Simulation summary

Q: What does r²SCAN give for orthorhombic ZnPd₃Mg₂ (space group Cmmm, orthorhombic)?
A: The real part of the dielectric function at 633 nm is -8.8 and the absorptive part ε2 of the complex permittivity for 633 nm light is 10.

Task: estimate the r²SCAN result for trigonal NiNbP₈ (space group P-31c, trigonal).
Answer: volume 15.3 Å³/atom

Task: estimate the r²SCAN+rVV10 result for Fm-3m Pt(111) on Pm-3n V3Sb(110), fit 2.
Answer: work of separation per unit area 6.51 J m⁻², minimum distance across the interface d_min 2.49 Å and contact potential difference (CPD) 2.00 eV

Task: estimate the r²SCAN result for PbAlIO6 (space group P312).
Answer: E_form -1.42 eV/atom

Q: What does HSE give for C16H20Cu2MgN2O22 (space group P-1)?
A: The calculated bandgap energy is 3.60 eV.

Q: What does r²SCAN+U give for Na6CoCl8 (space group R-3m)?
A: The minimum Co–Cl interatomic distance is 2.49 Å and the minimum Na–Cl interatomic distance is 2.78 Å.

Q: What does BEEF-vdW give for monoclinic Mo₄As₃ (space group C2/m, monoclinic) (compare: mixture)?
A: The energy of formation ΔEf at the BEEF-vdW level is -0.083 eV/atom, the σ(ΔEf) over the BEEF-vdW ensemble is 0.126 eV/atom, the uncertainty in the energy above the competing-phase mixture is 42 meV per atom and the fraction of ensemble samples in which its formation from the competing phases is energetically favourable is 0.00 %.

Task: estimate the r²SCAN result for hexagonal Sn₂Al₃ZnY₃ (space group P-62m, hexagonal).
Answer: minimum Zn–Al interatomic distance 2.72 Å, minimum Y–Zn interatomic distance 2.84 Å and minimum Al–Sn interatomic distance 2.91 Å

Q: What does DFT-LDA give for Cl_O in CoPtO₂ delafossite (substitution level 1/14) (remark: doubtful: it includes the strain energy of another functional's geometry)?
A: The substitution energy is 3.87 eV.

Q: What does r²SCAN give for cubic Cu₄PdLa (space group F-43m, cubic)?
A: The ratio of absorption cross-section to particle volume for a small sphere suspended in water at wavelengths of 400 to 700 nm is 19 μm²/μm³ and the ratio of absorption cross-section to particle volume for a small sphere suspended in water at wavelengths of 700 to 1350 nm is 5.9 μm²/μm³.

Q: What does r²SCAN give for tetragonal Pd₉ZrLa₂ (space group P4/mmm, tetragonal)?
A: The Eliashberg coupling constant λ is 0.13, the Σλ_ν/λ for the three lowest phonon branches (ν = 1–3) is 14 %, the critical temperature for superconductivity is 0.00 K, the anisotropic Tc is 0.00 K, the electronic heat capacity coefficient renormalised by electron-phonon coupling is 7.7 mJ/(K² mol of formula units) and the total DOS at the Fermi level (both spins) is 0.24 per eV per atom.

Q: What does r²SCAN+D3(BJ) give for Al2SeSI2 (space group P-1)?
A: The lowest optical-branch frequency at the BZ center (negative for an imaginary mode) is 28.87 cm⁻¹.

Q: What does r²SCAN and r²SCAN+rVV10 give for orthorhombic ordered Mg₀.₅Zn₀.₅Se (space group Pmn2₁, orthorhombic)?
A: The index of refraction for a-polarized light is 2.295, the n (E ∥ b) is 2.266 and the refractive index for light polarized along the c axis is 2.275.

Task: estimate the GGA-PBEsol result for tetragonal Be₂Pt₂Mg (space group P4₂/mnm, tetragonal).
Answer: volume 12.2 Å³/atom

Task: estimate the rev-vdW-DF2 result for beta-dimolybdenum nitride.
Answer: density of states N(E) averaged over approximately EF ± 0.2 eV 0.700 states/eV per atom

Q: What does r²SCAN give for WFeNi2 (space group I-4m2)?
A: The imaginary part of the interband dielectric function at 0.5 eV is 49, the imaginary part of the interband dielectric function at 0.75 eV is 39, the imaginary part of the interband dielectric function at 1 eV is 35, the imaginary part of the interband dielectric function at 1.25 eV is 33, the imaginary part of the interband dielectric function at 1.5 eV is 31 and the imaginary part of the interband dielectric function at 2 eV is 30.

Q: What does r²SCAN+rVV10 with HSE06 band edges give for V_Se in cubic ordered ZnTe₀.₂₅Se₀.₇₅ (space group P-43m, cubic)?
A: The ZPL energy for hole capture by the +1 charge state is 1.49 eV, the Franck–Condon relaxation energy on hole trapping by the +1 charge state is 1.35 eV, the ⟨ħω⟩ (h⁺ capture, initial q = +1) is 12 meV, the lower limit of the Huang-Rhys parameter for hole capture at q = +1 is 113.3 and the classical energy barrier for hole capture by multiphonon emission at charge +1 is 0.00 eV.

Q: What does r²SCAN+rVV10 give for triclinic CaB₃O₃(OH)₅·H₂O (space group P-1, triclinic)?
A: The electron effective mass along a direction 23° from [10−1] is 0.64 m0 and the electron effective mass perpendicular to that direction is 0.61 m0.

In experiments on LaSi2 (I41/amd), a = 4.305, c = 13.84 Å.
Task: estimate the B3LYP result for alpha-ThSi2-type lanthanum disilicide.
Answer: lattice constant a 4.484 Å and length of lattice vector c 13.577 Å

In experiments on ZnAl2O4 (Fd-3m), the volume is 9.44 Å³/atom (diffraction).
Q: What does r²SCAN give for zinc aluminate spinel (space group Fd-3m, cubic)?
A: The volume is 9.4 Å³/atom.

Task: estimate the r²SCAN result for tetragonal Mo₄W₅V (space group P4/mmm, tetragonal).
Answer: mean V Bader volume 10.3 Å3, mean W Bader volume 17.0 Å3 and mean Mo Bader volume 15.0 Å3

Task: estimate the r²SCAN+rVV10 result for Cs2Pt3S4 (space group Fmmm).
Answer: electron effective mass mn* (density of states) 3.6 m0, effective density of states in the conduction band at 300 K 1.7e+20 cm^-3, energy difference between the first and second conduction bands 0.14 eV, hole effective mass mp* 1.5 m0, mdh* 1.4 m0 and effective density of states for holes at T = 300 K 4.2e+19 cm^-3

Task: estimate the r²SCAN+rVV10 result for SnSe2 (space group Ibam) (remark: elastically unstable).
Answer: single-crystal elastic constant C11 14.2 GPa, single-crystal elastic constant C12 10.1 GPa, single-crystal elastic constant C13 -0.2 GPa, single-crystal elastic constant C22 14.2 GPa, single-crystal elastic constant C23 5.3 GPa and single-crystal elastic constant C33 90.4 GPa

Task: estimate the r²SCAN shifted to the HSE06 gap result for orthorhombic RhLi₂Cs₂O₄ (space group Immm, orthorhombic).
Answer: n(0) 2.10, high-frequency dielectric constant 4.42, real refractive index (589 nm) 2.26, static electronic birefringence 0.295, 589 nm birefringence 0.427 and direct-transition absorption onset at α = 1 × 10⁴ cm⁻¹ 2.65 eV